First-principles data

- perovskite BaZrS3 in Pnma: HSE06 with spin–orbit coupling undoped conductivity over relaxation time (900 K) 0.00027 ×10¹⁸ per Ω m s
- CaF2 (110) with a K (110) overlayer, coincidence cell 3: r2SCAN+rVV10 (remark: this method failed a lab check: work of separation) work of separation 0.368 J/m²
- cubic Mg4Ir7Sb6 in Im-3m: r²SCAN mean Bader charge (Mg) 1.66 e, mean Bader charge (Ir) -1.11 e, mean Bader charge (Sb) 0.19 e
- monoclinic Pt2Bi2Te in P2_1/m: r2SCAN+rVV10 formation energy -0.23 eV per atom
- tetragonal BaAg2Sn2 in P4/nmm, 119Sn Mössbauer spectrum: r²SCAN mean isomer shift against CaSnO3 or SnO2 2.13 mm/s
- Rb3Ni2PaO6 in C2/m: r2SCAN+U bulk over shear modulus 2.13, longitudinal sound speed 4.86 km/s, transverse sound speed 2.61 km/s, mean sound speed 2.91 km/s, Debye temperature 353 K, minimum lattice thermal conductivity 0.93 W/(m K)
- MgB4 in Pnma: r²SCAN bulk modulus 165 GPa
- PbI2, two-dimensional structure: WC electron affinity 3.88 eV
- hexagonal V5P3 in P6_3/mcm: r²SCAN magnetisation 0.010 T, spin polarisation at Fermi level 1 %
- SrTaO2N in C2221: HSE calculated least direct gap 2.15 eV, calculated band gap with spin-orbit coupling 2.01 eV, calculated least direct gap with spin-orbit coupling 2.06 eV; vs observed: SrTaO2N (alloy, I4/mcm): band gap = 2.11 eV; SrTaO2N (perovskite, I4/mcm): optical gap = 2.1 eV (powder, from absorption onset wavelength, diffuse reflectance)
- ZnBeS2 in I-42d, temperature: 300, mass of: Be, mass: 65.4: Boltzmann equation in r2SCAN, with Be's mass set to 65.4 mean lattice thermal conductivity at 300 K by the Boltzmann equation in r2SCAN, with one element's mass changed 29.44 W/(m K), lattice thermal conductivity in its best direction at 300 K by the Boltzmann equation in r2SCAN, with one element's mass changed 29.81 W/(m K), lattice thermal conductivity in its worst direction at 300 K by the Boltzmann equation in r2SCAN, with one element's mass changed 28.70 W/(m K), ratio of the best direction's lattice thermal conductivity to the worst's at 300 K by the Boltzmann equation in r2SCAN, with one element's mass changed 1.04, mean lattice thermal conductivity with one isotope of each element at 300 K by the Boltzmann equation in r2SCAN, with one element's mass changed 30.93 W/(m K), mean width of the phonons, as a share of their frequency, at 300 K by the Boltzmann equation in r2SCAN, with one element's mass changed 1.40 %
- orthorhombic MgZn2O3 in Imm2: r²SCAN elastic constant (C44) 71.9 GPa, elastic constant (C55) 72.4 GPa, elastic constant (C66) 21.1 GPa
- orthorhombic PrAcS3 in Pnma: r2SCAN+rVV10 nearest neighbours (Pr–S) 2.88 Å, nearest neighbours (Ac–S) 2.96 Å
- orthorhombic ZrTaIr2 in Amm2: r²SCAN field gradient Vzz (Zr) 5.24 ×10²¹ V/m², field gradient's asymmetry (Zr) 0.59, quadrupole coupling size (Zr) 22.3 MHz, highest NQR line (Zr) 6.32 MHz, field gradient Vzz (Ta) 3.70 ×10²¹ V/m²
- monoclinic Na2ZrS3 in C2/m: r²SCAN lattice thermal conductivity along a at 300 K by the Boltzmann equation in r2SCAN 2.66 W/(m K), lattice thermal conductivity along b at 300 K by the Boltzmann equation in r2SCAN 2.26 W/(m K), lattice thermal conductivity along c at 300 K by the Boltzmann equation in r2SCAN 1.75 W/(m K), free path beyond which half of the heat is carried at 300 K by the Boltzmann equation in r2SCAN 18.6 nm, mean lattice thermal conductivity with one isotope of each element at 300 K by the Boltzmann equation in r2SCAN 2.19 W/(m K), share of the heat-carrying phonons' scattering that is by four-phonon collisions at 300 K by the Boltzmann equation in r2SCAN 11.0 %
- tetragonal BaCe2CoS5 in I4/mcm: r²SCAN magnetic moment 0.00 μB per atom
- rhombohedral LaCrF6 in R-3m: r2SCAN+U Curie Weiss temperature 0.34 K
- tetragonal Bi2Ti2O7 in P4_12_12: HSE calculated least direct gap 3.83 eV, calculated band gap with spin-orbit coupling 3.41 eV; vs observed: Bi2Ti2O7 (Fd-3m): band gap = 2.9 eV (powder); Bi2Ti2O7 (pyrochlore, Fd-3m): band gap = 2.8 eV (approximate)
- tetragonal ordered Cd0.5Zn0.5Te in P-4m2: r2SCAN with spin–orbit coupling undoped conductivity over relaxation time (a, 600 K) 3.7e-05 ×10¹⁸ per Ω m s, undoped conductivity over relaxation time (a, 900 K) 0.0030 ×10¹⁸ per Ω m s, undoped conductivity over relaxation time (c, 600 K) 3.4e-05 ×10¹⁸ per Ω m s, undoped conductivity over relaxation time (c, 900 K) 0.0028 ×10¹⁸ per Ω m s
- trigonal BaBe2(PO4)2 in P-3m1: r²SCAN electron density of states mass 0.68 m_e, effective density of conduction states at 300 K 1.4e+19 per cm³, distance to the next conduction band 1.43 eV, hole mass 1.7 m_e, hole density of states mass 3.3 m_e, effective density of valence states at 300 K 1.5e+20 per cm³
- tetragonal Cs2KHTe in P4/mmm: HSE calculated band gap 2.40 eV
- trigonal LiCu3AlSbO6 in P312, (2-1-11) surface: r²SCAN (remark: may be polar) surface energy 1.24 J/m²
- orthorhombic InAlS3 in Cmc2_1: r2SCAN+rVV10 elastic constant (C11) 119 GPa, elastic constant (C12) 20.7 GPa, elastic constant (C13) 32.6 GPa, elastic constant (C22) 39.6 GPa, elastic constant (C23) 12.3 GPa, elastic constant (C33) 127 GPa
- orthorhombic BaYAuTeSe2 in Cmcm, holes: r2SCAN with spin–orbit coupling (remark: The undoped crystal's own electrons and holes change the coefficient by 10 μV/K or more up to 10¹⁸ per cm³ at 900 K, and the second set's often at heavier doping and lower temperature too. Those values hang on the gap, and on giving electrons and holes the same relaxation time. r2SCAN usually makes a gap too narrow. HSE06 gives these bands a gap of 1.43 eV) highest power factor over relaxation time (300 K) 6.3 ×10¹⁰ W/(m K² s), highest power factor over relaxation time (600 K) 13 ×10¹⁰ W/(m K² s), highest power factor over relaxation time (900 K) 21 ×10¹⁰ W/(m K² s)